[PBEsol] cubic Na₂WO₄ (Fd3̄m): V/N = 13.6 Å^3/atom; vs experiment: volume 13.59 Å³/atom (298 K, diffraction)
[r2SCAN] Mn2Co4Ga (Amm2): V/N = 11.7 Å^3/atom
[r2SCAN] Sr2MgPt3Sn4 (P-4m2): absorptive part of the interband relative permittivity at 3 eV = 8.2, absorptive part of the interband relative permittivity at 5 eV = 6.4
[r2SCAN] monoclinic Sr₃CuIrO₆ (C2/c), at 600 K: median heat-carrier MFP = 13 nm, median heat-carrier speed = 2.7 km/s, median phonon lifetime (heat-carrying modes) = 4.5 ps
[r2SCAN] orthorhombic Y₃RhAg₂ (Cmmm): mean net atomic charge of Y from Bader analysis = 1.60 e, mean net atomic charge of Rh from Bader analysis = -2.00 e, mean net atomic charge of Ag from Bader analysis = -1.40 e
[r²SCAN+rVV10] rhombohedral La₆WO₁₂(0001) (R3̄): surface ionization potential = 5.55 eV
[r²SCAN shifted to the HSE06 gap] orthorhombic CuScSn₂S₅ (Cmc2₁): refractive index along the a axis at 589 nm = 3.30, refractive index along the b axis at 589 nm = 3.18, real part of the refractive index for E ∥ c at 589 nm = 3.47
[r²SCAN+rVV10] melt-quenched amorphous 59.4SiO₂–14.3B₂O₃–26.3ZrO₂ (mol%) (remark: a learned potential made the glass): mean Z*_B = 2.37 e, mean Z*_O = -1.82 e, mean Z*_Si = 3.43 e, mean Z*_Zr = 4.52 e
[r²SCAN+rVV10] cubic La₆Ga₂NF (Fm3̄m): shortest La–N bond length = 2.45 Å, shortest La–F bond length = 2.57 Å, shortest La–Ga bond length = 3.56 Å
[HSE06] monoclinic AgPdO₂ (C2/m): calculated E_g^dir = 1.99 eV, calculated E_g^SOC = 1.39 eV
[r2SCAN] monoclinic BaIn₁₁Ga (C2/m): g(E_F) = 0.44 per eV per atom
[r2SCAN] Sr2MoO5 (P1): compression modulus = 58 GPa
[HSE06] monoclinic HfO2 (P21/c), Nb on Hf's site next to Sc on Hf's site: pairing energy for Fermi level in the middle of the gap (isolated defects minus complex) = 0.30 eV, pairing energy for Fermi level at the conduction band minimum (isolated defects minus complex) = -0.17 eV, pairing energy for neutral defects (isolated defects minus complex) = 3.49 eV
[perturbation theory (r²SCAN)] tetragonal CuInSiTe₄ (I4̄), temperature: 900, bands: hse06, carriers: electrons, doping: 19: optical dielectric constant (AMSET input) = 10.3
[r²SCAN+rVV10] Pm-3m Ti3AlN(111) on C2/c CaGa4O7(110) (remark: this method failed a lab check: work of separation): ideal work of separation = 3.05 J/m^2
[r²SCAN+rVV10] monoclinic LaZrTe₃ (C2/m): zz component of the La electric-field-gradient tensor in its principal axis system = 2.09 ×10²¹ V/m², η_Q(La) = 0.04, La quadrupolar coupling magnitude = 10.4 MHz, highest nuclear quadrupole resonance frequency of lanthanum = 2.23 MHz, zz component of the Zr electric-field-gradient tensor in its principal axis system = -4.93 ×10²¹ V/m², η_Q(Zr) = 0.33
[r2SCAN] tetragonal Ni₉GaSn₂ (P4/mmm): plasma frequency = 1.84 eV, rms electron group velocity at E_F = 1.78 ×10⁵ m/s, bulk resistivity × electron mean free path = 30.6 ×10⁻¹⁶ Ω m², smallest intraband plasma frequency = 1.41 eV, largest intraband plasma frequency = 2.02 eV, ρ × λ (best axis) = 25.0 ×10⁻¹⁶ Ω m²
[r²SCAN+rVV10 with HSE06 band edges] tetragonal WOBr₄ (I4), Nb(W) (remark: further charges may be stable): E_ZPL (electron capture, initial charge 0) = 0.88 eV, reorganization energy for electron capture by the q = 0 defect = 0.57 eV, mean energy of the phonons coupled to electron capture by a center of charge 0 = 23 meV, lower bound on the Huang–Rhys factor S for electron capture in charge state 0 = 24.9, classical electron capture barrier ΔE_b (initial charge 0) = 0.04 eV
[r2SCAN] tetragonal V₅B₂P (I4/mcm): real part of the dielectric constant at a wavelength of 633 nm = 3.2, ε″(633 nm) = 24
[r²SCAN+rVV10 and r²SCAN] orthorhombic KAl₂(PO₄)₂F·4H₂O (Pba2) (remark: signs depend on the cell's orientation): piezoelectric tensor component e15 = -0.47 C m⁻², piezoelectric tensor component e24 = -0.67 C m⁻², piezoelectric tensor component e31 = -0.23 C m⁻², piezoelectric tensor component e32 = -0.17 C m⁻², piezoelectric tensor component e33 = -0.71 C m⁻²
[HSE06] tetragonal MoZn₃ (P4/mmm) (remark: without LO-TO splitting): highest optical phonon frequency at Γ = 230 cm⁻¹
[PBEsol] YScTaNbO8 (P2), +3% uniaxial strain along [100], other dimensions held: calculated bandgap = 3.58 eV
[r2SCAN] monoclinic Ca₃AlSi₃ (C2/m): zz component of the Al electric-field-gradient tensor in its principal axis system = 0.32 ×10²¹ V/m², η_Q(Al) = 0.56, Al quadrupolar coupling magnitude = 1.13 MHz, highest nuclear quadrupole resonance frequency of aluminum = 0.321 MHz
[r²SCAN+U+rVV10] beta-TiBr3 (P63/mcm), at 300 K: frequency at which the normalised accumulated lattice thermal conductivity reaches 50% = 57 cm⁻¹, frequency at which the normalised accumulated lattice thermal conductivity reaches 90% = 221 cm⁻¹